With r²SCAN, we obtain for Zr3TaC4 (space group Pm-3m) an unscreened Drude plasma energy of 5.05 eV, an energy of the lowest plasmon mode of 16.95 eV, an opaque-surface solar absorptance α$_{sol}$ of 54 %, a luminous transmittance of a 10 nm thick film of 35 % and an average interband ε₂ between 800 and 2500 nm of 8.1. With HSE06 with spin–orbit coupling, we obtain for a ZnO/Mg$_{0.0625}$Cd$_{0.125}$Zn$_{0.8125}$O heterostructure, strained to ZnO (0001) (remark: this method failed a lab check: barrier for holes) a valence band step from Mg$_{0.0625}$Cd$_{0.125}$Zn$_{0.8125}$O to ZnO of -0.0423 eV. Calculations on Li$_{2}$MoO$_{3}$(TeO$_{3}$) (space group P2$_{1}$/c) (at 300 K) with r²SCAN yield a lattice contribution to the thermal conductivity parallel to a of 2.8 W m⁻¹ K⁻¹, a b-axis lattice thermal conductivity of 1.9 W m⁻¹ K⁻¹ and a phonon thermal conductivity parallel to c of 2.2 W m⁻¹ K⁻¹. With GW (G0W0 from PBEsol), we obtain for Sc3TaO7 (space group C2221) a calculated smallest direct gap of 5.278 eV. Calculations on n-type conduction in CuPt-ordered In$_{0.5}$Ga$_{0.5}$As (space group R3m) with r2SCAN with spin–orbit coupling (remark: The undoped crystal's own electrons and holes change the coefficient by 10 μV/K or more up to 10¹⁸ per cm³ at 600 K and up to 10¹⁹ at 900 K, and the second set's often at heavier doping and lower temperature too. Those values hang on the gap, and on giving electrons and holes the same relaxation time. r2SCAN usually makes a gap too narrow. HSE06 gives these bands a gap of 0.38 eV) yield a thermopower S with 1e+18 carriers/cm³ at 600 K of -116 μV/K and a thermopower S with 1e+19 carriers/cm³ at 600 K of -82 μV/K. With r²SCAN, we obtain for V$_{15}$Rh (space group Pm-3m) a saturation magnetisation μ_0M_s of 0.13 T and a spin polarization ratio at the Fermi level of -21 %. With BEEF-vdW, we obtain for Al3PAsSb (space group C2221) (at 1.5 GPa) an atomic volume of 24.1 A^3/atom. With r²SCAN, we obtain for MgSc3Zr2N6 (space group C2/m) a DOS at the Fermi level of 0.13 per eV per atom. With r²SCAN, we obtain for CaNi$_{2}$In$_{5}$ (space group Immm) a hyperbolic bandwidth of 0.00 eV and an average interband ε₂ between 800 and 2500 nm of 39. With r2SCAN+DMFT at 600 K with a fixed double counting, we obtain for Rh$_{3}$V$_{2}$O$_{10}$ (space group P4$_{2}$/mnm) (double counting: fixed, bands: r2scan, kelvin: 600) a magnetic-ion character at the poorer band edge in DMFT, set to 0 if gapless or if a wide band determines the gap of 0.00 %. Calculations on Os/6H-SiC(000-1) with r2SCAN with HSE06 band edges (remark: this method failed its lab check) yield a φ$_{Bn}$ of 0.89 eV and a φ$_{Bp}$ of 2.02 eV. Calculations on an In$_{0.1875}$Al$_{0.25}$Ga$_{0.5625}$N/AlGaN (50% Al) heterostructure, strained to GaN (0001) with HSE06 with spin–orbit coupling (remark: this method failed a lab check: barrier for holes) yield a valence band step from Al$_{0.5}$Ga$_{0.5}$N to In$_{0.1875}$Al$_{0.25}$Ga$_{0.5625}$N of 0.278 eV. Calculations on orthorhombic perovskite CdSnO$_{3}$ with r²SCAN yield an elastic shear modulus of 82.6 GPa, an elastic modulus (E) of 216 GPa, a transverse contraction ratio of 0.31, a ρ$_{calc}$ of 7.65 g/cm³, a hydrostatic bulk modulus of 186 GPa and an A$_{U}$ of 0.02. Measurements on it find a density of 7.615 g/cm³ (perovskite type, X-ray cell volume). Measurements on CdSnO3 (phase not stated) find a bulk modulus of 185 GPa. With r²SCAN, we obtain for SrCuMg$_{30}$O$_{32}$ (space group P4/mmm) a magnetic moment of 0.00 μ_B/atom. Calculations on ZrTaV$_{2}$Ge$_{2}$ (space group P4mm) with r²SCAN yield a ħω_p of 3.29 eV, an RMS Fermi velocity of 4.05 ×10⁵ m/s, a ρ·λ of 19.7 ×10⁻¹⁶ Ω m², a lowest free-carrier plasma energy of 2.71 eV, a largest principal plasma frequency of 3.55 eV and a ρ × λ (best axis) of 17.2 ×10⁻¹⁶ Ω m². Calculations on BaAu$_{3}$P (space group Cmcm) with r²SCAN yield a reflectance at a wavelength of 450 nm of 42 %, a reflectance at a wavelength of 550 nm of 48 %, a reflectance at a wavelength of 633 nm of 50 % and a reflectance at a wavelength of 650 nm of 49 %. With r2SCAN+rVV10 with HSE06 band edges, we obtain for Im-3m K(111) on P42/nmc ZrO2(101) (remark: this method failed a lab check: a barrier's change between two metals on one substrate) a φ$_{Bn}$ of 0.32 eV and a φ$_{Bp}$ of 5.37 eV. Calculations on BaCu$_{2}$V$_{2}$O$_{8}$ (space group I-42d) (at 300 K) with r²SCAN yield a phonon frequency below which 50% of the heat is carried of 38 cm^-1 and a phonon frequency below which 90% of the heat is carried of 210 cm^-1. With r²SCAN, we obtain for Co$_{2}$GeP (space group P2$_{1}$/c) an unscreened Drude plasma energy of 1.83 eV, a smallest eigenvalue of the unscreened plasma frequency tensor of 1.33 eV, an energy of the lowest plasmon mode of 21.35 eV, an opaque-surface solar absorptance α$_{sol}$ of 49 %, a luminous transmittance of a 10 nm thick film of 25 % and a hyperbolic bandwidth of 0.00 eV. Calculations on Tl$_{2}$NpBr$_{2}$Cl$_{4}$ (space group C2/m) with r2SCAN+rVV10 yield a hole effective mass along the c axis of 6.1 m₀, an effective mass of holes normal to the (100) plane of 11 m₀ and a m$_{h}$* along b of 24 m₀. With r2SCAN+U, we obtain for LiMnRhO4 (space group P3121) a bulk modulus of 135 GPa. Calculations on Ti$_{3}$TaNi$_{12}$ (space group P4/mmm) with r²SCAN yield a volume-normalized absorption cross section of a small nanosphere in water (400–700 nm) of 6.9 μm²/μm³ and a volume-normalized absorption cross section of a small nanosphere in water (700–1350 nm) of 1.6 μm²/μm³. With r2SCAN+rVV10, we obtain for LaMgSb$_{2}$ (space group P4/nmm) a Mg quadrupolar coupling magnitude of 0.901 MHz and a highest Mg NQR frequency of 0.270 MHz. Calculations on TlGa$_{2}$PaCl$_{8}$ (space group P2/m) with r2SCAN+rVV10 yield an effective density of states at the valence band edge at 300 K of 6.1e+20 per cm³ and a valence-band separation E$_{v1}$ − E$_{v2}$ of 0.31 eV. With r²SCAN, we obtain for WB$_{2}$/diamond(001) an interfacial energy per unit area (γ$_{int}$) of 3.10 J/m². With r²SCAN, we obtain for YNiAl$_{4}$Ge$_{2}$ (space group R-3m) a bulk modulus of 95 GPa. Calculations on GdAsO$_{4}$ (space group I4$_{1}$/a) with r²SCAN yield a directionally averaged hole effective mass (harmonic mean) of 2.087 m₀ and a largest atomic spin magnetic moment of 6.943 μ_B. With r²SCAN, we obtain for LaNiCuGaSn (space group P4/nmm) a CIELAB lightness of 74, an a* coordinate in CIELAB color space of 2, a b* value of 3 and a chroma in the CIE L*a*b* colour space of 4. Calculations on Bi$_{7}$O$_{5}$F$_{11}$ (space group C2) (on the r2SCAN structure) with QSGW with the vertex yield a calculated direct band gap of 6.86 eV. In experiments on Bi7O5F11 (C2), the band gap is 4.05 eV (UV-vis diffuse reflectance). With GGA-PBEsol, we obtain for ZrTi3Ni4In2Sb2 (space group C2) (remark: doubtful) an effective mass of electrons of 0.63 m₀. With GGA-PBEsol, we obtain for Zn5S2SeTe2 (space group I-4m2) a directionally averaged hole effective mass (harmonic mean) of 0.251 m₀, a Hill shear modulus of 28.02 GPa, a Young's modulus E in the Hill approximation of 73.15 GPa, a C11 of 109.6 GPa and a C12 of 30.06 GPa. With r²SCAN, we obtain for TiTa5 (space group P21/m) a calculated band gap of 0.00 eV.